First-principles data

Calculations on the (001) surface of Ba3Al2Se6 (C2/c) (ending in Ba over Se, from the bulk band edges) with HSE06 yield a surface electron affinity χ of 1.9 eV.
With r2SCAN+rVV10, we obtain for TlLaP₂S₆ (P2₁/c) a single-crystal elastic constant C46 of -7.6 GPa.
With r²SCAN, we obtain for v_{P} (q = 0) in NbVP (Pnma) (P-rich) an unrelaxed E_form of 4.00 eV and a ΔM_net of 0.0 Bohr magnetons.
Calculations on Ta4SnB3 (P63/mmc) with r²SCAN yield a bare plasma frequency ωpl of 3.89 eV, a √⟨v_F²⟩ of 6.13 ×10⁵ m/s, a ρ·λ of 23.0 ×10⁻¹⁶ Ω m², a smallest intraband plasma frequency of 3.26 eV, a largest principal value of ωp of 4.17 eV and a ρλ product along the best axis of 20.3 ×10⁻¹⁶ Ω m².
Calculations on IrN2 (P21/c) with r²SCAN yield a ΔE_hull of 323 meV/atom, a crystal binding energy relative to isolated atoms of 5.26 eV per atom, a density of 13.31 g cm⁻³ and a formation energy per atom including spin-orbit coupling of 0.313 eV per atom.
With HSE06 + SOC, we obtain for free holes in Rb₂CaH₄ (I4/mmm) an absolute Seebeck coefficient S(T = 900 K) at doping level N = 1e+18 cm⁻³ of 812 uV/K, an absolute Seebeck coefficient S(T = 900 K) at doping level N = 1e+19 cm⁻³ of 614 uV/K, an absolute Seebeck coefficient S(T = 900 K) at doping level N = 1e+20 cm⁻³ of 415 uV/K and an absolute Seebeck coefficient S(T = 900 K) at doping level N = 1e+21 cm⁻³ of 218 uV/K.
With r²SCAN, we obtain for Ni3Rh4Ir2 (C2/m) a worst-axis ρ0λ of 8.19 ×10⁻¹⁶ Ω m² and a transport spin polarization Pt of -24 %.
With HSE06, we obtain for ordered Hf₀.₂₅Ti₀.₇₅SnO₃ (I4mm) a computed electronic band gap of 2.5 eV.
With PBEsol, we obtain for InGa4P5 (Cm) a hole conductivity effective mass (directional harmonic mean) of 0.213 m_0.
Calculations on ScTiO (P4/nmm) with r²SCAN (remark: has imaginary modes; without LO-TO splitting) yield an ω_max(Γ) of 426 1/cm.
With HSEsol, we obtain for Ba2AlNbO6 (Fm-3m) (on the lattice of Ba2AlBiO6) a computed smallest direct gap of 4.534 eV.
With r2SCAN+rVV10, we obtain for melt-quenched amorphous In₀.₆₆Sn₀.₂Mg₀.₁₄O₁.₅₃ (remark: a learned potential made the glass) an isochoric specific heat capacity from harmonic phonons at 500 K of 0.449 J g⁻¹ K⁻¹ and an isochoric specific heat capacity from harmonic phonons at 600 K of 0.462 J g⁻¹ K⁻¹.
With r²SCAN, we obtain for Cu₂MgTiSe₄ (I4̄2m) (remark: signs depend on the cell's orientation) a SHG coefficient d14 of -92.7 pm/V.
With r2SCAN + SOC, we obtain for electrons in Ca6Sn2NF (Fm-3m) (remark: The undoped crystal's own electrons and holes change the coefficient by 10 μV/K or more up to 10¹⁸ per cm³ at 600 K and up to 10¹⁹ at 900 K, and the second set's often at heavier doping and lower temperature too. Those values hang on the gap, and on giving electrons and holes the same relaxation time. r2SCAN usually makes a gap too narrow. HSE06 gives these bands a gap of 0.51 eV) an absolute Seebeck coefficient S(T = 900 K) at doping level N = 1e+18 cm⁻³ of -23 uV/K, an absolute Seebeck coefficient S(T = 900 K) at doping level N = 1e+19 cm⁻³ of -180 uV/K and an absolute Seebeck coefficient S(T = 900 K) at doping level N = 1e+20 cm⁻³ of -151 uV/K.
With r2SCAN + SOC, we obtain for Cd5TeS4 (I-4m2) (remark: The undoped crystal's own electrons and holes change the coefficient by 10 μV/K or more up to 10¹⁸ per cm³ at 900 K, and the second set's often at heavier doping and lower temperature too. Those values hang on the gap, and on giving electrons and holes the same relaxation time. r2SCAN usually makes a gap too narrow. HSE06 gives these bands a gap of 1.21 eV) an intrinsic S at T = 600 K (DOS scattering model) of -666 uV/K and an intrinsic S at T = 900 K (DOS scattering model) of -438 uV/K.
With HSE06, we obtain for the (101) surface of orthorhombic GeS (Pnma) (ending in half a plane of Ge over Ge and S, from the bulk band edges) a surface ionization energy of 5.3 eV. As measured, GeS (orthorhombic (GeS-type, Pnma)) has a surface ionisation energy of 5.7 eV (photoemission).